{"compound": "ordered Zn₀.₅Cd₀.₅Se₀.₂₅Te₀.₇₅", "space_group": "Amm2", "method": "DFT-HSE06", "calculated E_g [eV]": 1.4}
{"compound": "Sc₂Se₂S", "space_group": "C2/m", "method": "r2SCAN + spin-orbit coupling", "remark": "The undoped crystal's own electrons and holes change the coefficient by 10 μV/K or more up to 10¹⁸ per cm³ at 900 K, and the second set's often at heavier doping and lower temperature too. Those values hang on the gap, and on giving electrons and holes the same relaxation time. r2SCAN usually makes a gap too narrow. HSE06 gives these bands a gap of 1.41 eV", "intrinsic carrier conc. (T = 600 K) [per cm³]": 9.6e+15, "intrinsic carrier conc. (T = 900 K) [per cm³]": 3.7e+17}
{"compound": "CoPt (101) on a Rb₂PtC₂ (112̄0) substrate, lattice match 2", "method": "r2SCAN+rVV10", "remark": "this method failed a lab check: work of separation", "ideal work of separation [J m⁻²]": 1.17}
{"compound": "GePBr", "space_group": "P6₃mc", "system": "at 2 GPa", "method": "DFT-r2SCAN", "calculated minimum direct energy gap [eV]": 1.028}
{"compound": "C₅H₅BrClN", "space_group": "Pca2₁", "system": "at 1.5 GPa", "method": "HSE06+D3(BJ)", "calculated minimum direct energy gap [eV]": 4.004, "harmonic mean of the directional hole effective masses [m_e]": 3.234}
{"compound": "CaTeO₃", "space_group": "P2₁", "method": "DFT-r2SCAN", "remark": "signs depend on the cell's orientation", "electrooptic constant r32 [pm/V]": -2.03, "electrooptic constant r22 [pm/V]": -1.84, "electrooptic constant r43 [pm/V]": -1.27, "electrooptic constant r41 [pm/V]": 0.81, "electrooptic constant r61 [pm/V]": -0.63, "electrooptic constant r52 [pm/V]": 0.39}
{"compound": "Rh₃La", "space_group": "R3̄m", "method": "DFT-r2SCAN", "V/N [Å3/atom]": 18, "observed": "volume 18.06 Å³/atom (diffraction)"}
{"compound": "Al₂PdLa", "space_group": "Cmcm", "method": "DFT-r2SCAN", "bulk modulus B [GPa]": 86}
{"compound": "CuZn₃MnZr", "space_group": "R3m", "method": "PET-OMat-S (machine-learned potential)", "V/N [Å3/atom]": 15}
{"compound": "ZnAuLa₃", "space_group": "Cmcm", "method": "DFT-r2SCAN", "5d-projected electron count per La site in the occupied bands": 2.4, "lanthanum 5d band centre (filled states only, Fermi level at zero) [eV]": -1.61, "4f-projected electron count per La site in the occupied bands": 0.2, "lanthanum 4f band centre (filled states only, Fermi level at zero) [eV]": -1.26, "5d-projected electron count per Au site in the occupied bands": 9.5, "gold 5d band centre (filled states only, Fermi level at zero) [eV]": -4.86}
{"compound": "Si₀.₄₃₇₅Ge₀.₅Sn₀.₀₆₂₅/Ge heterostructure (substrate: Si₀.₂₅Ge₀.₇₅(001))", "method": "HSE06 + spin-orbit coupling", "ΔE_c (second layer relative to the first layer) [eV]": 0.127, "ΔE_v (first layer relative to the second layer) [eV]": -0.299, "calculated band gap E_g of the first layer [eV]": 0.875, "calculated band gap E_g of the second layer [eV]": 0.704}
{"compound": "Li2Ba3Cd2As4", "space_group": "P-3m1", "method": "r2SCAN+rVV10", "5p-projected electron count per Ba site in the occupied bands": 6.0, "mean energy of the filled barium 5p states measured from the valence band edge [eV]": -13.16, "4d-projected electron count per Cd site in the occupied bands": 10, "mean energy of the filled cadmium 4d states measured from the valence band edge [eV]": -8.72, "4s-projected electron count per As site in the occupied bands": 1.8, "mean energy of the filled arsenic 4s states measured from the valence band edge [eV]": -9.71}
{"compound": "GaCoGe", "space_group": "Pnma", "system": "-2.25% biaxial (001) strain at constant perpendicular cell length", "method": "DFT-r2SCAN", "DOS near E_F (about ±0.4 eV) [states/eV per atom]": 0.532, "energy relative to the unstrained structure [meV/atom]": 13.50, "avg. in-plane stress (+ = tension) [GPa]": -7.273}
{"compound": "chalcopyrite SnZnP₂", "method": "DFT-r2SCAN", "specific heat capacity at 300 K [J/(g K)]": 0.365}
{"compound": "Ru₆Zr₅Mg", "space_group": "Immm", "method": "DFT-r2SCAN", "stiffness matrix element C11 [GPa]": 295, "stiffness matrix element C12 [GPa]": 105, "stiffness matrix element C13 [GPa]": 152, "stiffness matrix element C22 [GPa]": 339, "stiffness matrix element C23 [GPa]": 111, "stiffness matrix element C33 [GPa]": 295}
{"compound": "Ge₅Te₆", "space_group": "C2/m", "method": "r2SCAN+rVV10", "DOS at E_F [per eV per atom]": 0.54}